First-principles data

[r2SCAN+rVV10] GeAs2Te4 (R-3m), +2% uniaxial deformation along [11-20], cell otherwise fixed: energy relative to the unstrained cell = 3.195 meV/atom, uniaxial stress, positive in tension = 1.845 GPa
[r²SCAN] Rh5Gd (P6/mmm): formation energy = -0.3 eV per atom
[r²SCAN] pyrochlore calcium pyroantimonate: quadrupole coupling size (Sb) = 13.0 MHz, highest NQR line (Sb) = 3.90 MHz
[an estimate of Ce³⁺'s light (PBEsol ΔSCF and a learned potential's force constants)] CaSr2Li2Na2Si2N6 (P1): estimated Stokes shift of Ce³⁺ = 0.40 eV, estimated width of each of Ce³⁺'s two emission bands at 300 K = 259 meV
[r²SCAN] CoCrTi2 (Fm-3m): interband ε2 (3 eV) = 16, interband ε2 (5 eV) = 9.4
[r2SCAN+U] CsNi2F6 (Fd-3m): mean phonon frequency = 247 cm-1, Debye temperature of the mean phonon frequency = 474 K, widest phonon gap = 0 cm-1, zero point energy = 46.0 meV/atom, isochoric specific heat at 298 K = 0.534 J/(g K)
[an estimate of Ce³⁺'s light (PBEsol ΔSCF and a learned potential's force constants)] ZnLa2BaO5 (I4/mcm): estimated Stokes shift of Ce³⁺ = 0.32 eV, estimated width of each of Ce³⁺'s two emission bands at 300 K = 234 meV
[r²SCAN] Ni2Y3La2 (C2/m): formation energy = -0.2 eV per atom
[PET-OMat-S (machine-learned potential)] Sc3Ru3Ge2Si (P-62m), neutral Sc vacancy, 27-atom cell, from the pure elements: formation energy = 3.2 eV
[r²SCAN] Na2Si2O5 (P21/c): calculated least direct gap = 5.29 eV
[r2SCAN+U shifted to the HSE06 gap] Mn3SnP4O16 (Pm): calculated onset above band gap = 0.37 eV, onset of direct absorption at 10 per μm = 1.47 eV, direct absorption at 589 nm = 0.00 per μm, efficiency of an ideal solar cell 0.5 μm thick by direct absorption = 15.3 %
[r²SCAN] Sn8AlLa4 (Pmm2): elastic constant (C11) = 102 GPa, elastic constant (C12) = 42.5 GPa, elastic constant (C13) = 36.3 GPa, elastic constant (C22) = 91.6 GPa, elastic constant (C23) = 38.1 GPa, elastic constant (C33) = 74.3 GPa
[r²SCAN] USrMg2O6 (R-3): static dielectric constant = 12
[HSE06 + spin-orbit coupling] SrGeTeO6 (P312), p-type transport (remark: The holes are so heavy that they may hop rather than move in bands, which the calculation assumes): Seebeck coefficient at 600 K (doping 1e+18 per cm³) = 881 μV/K, Seebeck coefficient at 600 K (doping 1e+19 per cm³) = 683 μV/K, Seebeck coefficient at 600 K (doping 1e+20 per cm³) = 485 μV/K, Seebeck coefficient at 600 K (doping 1e+21 per cm³) = 287 μV/K
[r²SCAN] Ru4Sr3O12 (I4/mmm): bulk modulus = 174 GPa
[r2SCAN+rVV10] AuNb4P2S20 (C2/c), (110) surface, ending in S over 3 S, Au2P (out of Au2P2), S (out of 3 S) and S: work function = 5.6 eV
[r²SCAN] Ga2PtTi3 (P4/mmm): mean interband ε2 from 800 to 2500 nm = 31
[r2SCAN+U] CoRb4Si2O7 (P-1): Curie Weiss temperature = -0.91 K
[r2SCAN+rVV10] Na2Ru(OH)6 (P-3): mean Bader charge (Na) = 0.89 e, mean Bader charge (Ru) = 1.91 e, mean Bader charge (O) = -1.20 e, mean Bader charge (H) = 0.58 e
[HSE06+D3] aleksite (Bi2PbTe2S2) (R-3m): net magnetic moment = 0.0 μB per atom
[r²SCAN] Sr3V1.5P0.5O8 (R-3m), disordered solid solution: formation energy = -3.1 eV per atom
[r²SCAN] Ga5Pt2Mg5 (C2/m): interband ε2 (3 eV) = 12, interband ε2 (5 eV) = 5.0
[r²SCAN] Li5CaZn5Sn (Cm): bulk modulus = 34 GPa
[r2SCAN+U shifted to the HSE06 gap] AmMn3Ra4O12 (R-3m): refractive index at long wavelengths = 2.24, electronic permittivity = 5.01, refractive index at 589 nm = 2.34, birefringence at long wavelengths = 0.135, birefringence at 589 nm = 0.191, Abbe number = 14
[r2SCAN with HSE06 band edges] cubic diamond (carbon), vacancy (VC): zero phonon line (electron capture at charge 0) = 3.22 eV, mean phonon energy (electron capture at charge 0) = 121 meV
[r²SCAN] (01-12)-oriented Pt2PdSc4 surface (R-3m), 2 Sc termination above 2 Pt: work function = 2.8 eV
[r²SCAN] Sn2ScLa3 (Immm): bulk modulus = 51 GPa
[r2SCAN with HSE06 band edges] Rb2PbO3 (Pnma), Cl on O's site, site 4c at 0.34 0.25 0.39, in the growth that favours it most (remark: further charges may be stable): formation energy with Fermi level at valence band top (charge -1) = 4.82 eV
[HSE] SrAu3Zn2 (P6/mmm), Li substituting for Zn, 25% Li (remark: doubtful): density of states within about 0.4 eV of the Fermi level = 0.308 states/eV per atom
[r2SCAN+rVV10] C12H14CaN8 (P2_1/c): mean Bader basin volume (Ca) = 12.6 Å³, mean Bader basin volume (C) = 10.4 Å³, mean Bader basin volume (N) = 15.7 Å³, mean Bader basin volume (H) = 6.1 Å³
[r²SCAN] In2PtCa (Cmcm): plasma energy (a) = 5.0 eV, plasma energy (b) = 3.9 eV, plasma energy (c) = 5.7 eV
[GGA-PBEsol] AlGaIn6As8 (R3m): lowest optical phonon at the zone centre (negative if imaginary) = 23.13 cm⁻¹, mean lattice thermal conductivity at 300 K = 12.75 W/(m K), lattice thermal conductivity across the c axis at 300 K = 13.90 W/(m K), lattice thermal conductivity along the c axis at 300 K = 10.45 W/(m K), mean lattice thermal conductivity at 300 K with a single isotope of each element = 12.77 W/(m K)